Simulation summary

## Y8Se3S4 in C2/m
r²SCAN results
shear modulus: 41.8 GPa
Young's modulus: 107 GPa
Poisson ratio: 0.28
density: 5.07 g/cm³
hydrostatic bulk modulus: 82.6 GPa
universal anisotropy index: 1.7

## Ru4Sc5Y in P4/mmm
r²SCAN results
shear modulus: 44.8 GPa
Young's modulus: 117 GPa
Poisson ratio: 0.31
density: 6.35 g/cm³
hydrostatic bulk modulus: 101 GPa
universal anisotropy index: 0.83

## ZnAg6Si in P-6m2
r²SCAN results
shear modulus: 16 GPa
Young's modulus: 47 GPa

## body-centered cubic W
r²SCAN results
shear modulus: 162 GPa
Young's modulus: 417 GPa
measured: shear modulus 151.4 GPa (single crystal, maximum over crystal directions), Young's modulus 400 GPa (wire)

## TiBaS3 in Cc
r²SCAN results
shear modulus: 19.0 GPa
Young's modulus: 49.3 GPa
Poisson ratio: 0.30
density: 3.94 g/cm³
hydrostatic bulk modulus: 37.4 GPa
universal anisotropy index: 2.6
measured: TiBaS3 (P63/mmc): bulk modulus 55.4 GPa (powder, synchrotron XRD in a diamond anvil cell)

## Bi2AgO4 in P4/ncc
r²SCAN results
shear modulus: 14.9 GPa
Young's modulus: 40.0 GPa
Poisson ratio: 0.34
density: 8.29 g/cm³
hydrostatic bulk modulus: 42.4 GPa
universal anisotropy index: 8.2

## Mn3Si2Se6 in P-31c
r²SCAN results
shear modulus: 28.0 GPa
Young's modulus: 69.9 GPa
Poisson ratio: 0.25
density: 4.67 g/cm³
hydrostatic bulk modulus: 45.1 GPa
universal anisotropy index: 0.47

## TiPo in P6_3/mmc
r²SCAN results
shear modulus: 28 GPa
Young's modulus: 72 GPa

## RhNi2Sb in P4/mmm
r²SCAN results
shear modulus: 84.6 GPa
Young's modulus: 222 GPa
Poisson ratio: 0.32
density: 10.5 g/cm³
hydrostatic bulk modulus: 200 GPa
universal anisotropy index: 0.11

## tetragonal spinel Mn3O4
r2SCAN+U results
shear modulus: 50 GPa
Young's modulus: 133 GPa

## Ag2SnTe2S in Cmc21
r2SCAN+rVV10 results
shear modulus: 12.1 GPa
Young's modulus: 33.3 GPa
Poisson ratio: 0.38
density: 5.82 g/cm³
hydrostatic bulk modulus: 46.1 GPa
universal anisotropy index: 0.40

## DyTlTe2 in R-3m
r2SCAN+rVV10 results
shear modulus: 22.4 GPa
Young's modulus: 55.7 GPa
Poisson ratio: 0.25
density: 7.62 g/cm³
hydrostatic bulk modulus: 36.6 GPa
universal anisotropy index: 1.4
measured: density 7.39 g/cm³ (α-NaFeO2 type, X-ray density)

## TiS2 in P-3m1
r²SCAN results
shear modulus: 23 GPa
Young's modulus: 56 GPa

## C11H12N2OS in P-1
r2SCAN+rVV10 results
shear modulus: 6.4 GPa
Young's modulus: 16.5 GPa
Poisson ratio: 0.29
density: 1.49 g/cm³
hydrostatic bulk modulus: 12.3 GPa
universal anisotropy index: 3.2

## MoMg2O4 in P4_122
r2SCAN+U results
shear modulus: 65.6 GPa
Young's modulus: 172 GPa
Poisson ratio: 0.31
density: 4.39 g/cm³
hydrostatic bulk modulus: 151 GPa
universal anisotropy index: 0.42

## Y4NiAg in F-43m
r²SCAN results
shear modulus: 24.7 GPa
Young's modulus: 65.0 GPa
Poisson ratio: 0.32
density: 5.78 g/cm³
hydrostatic bulk modulus: 59.3 GPa
universal anisotropy index: 0.01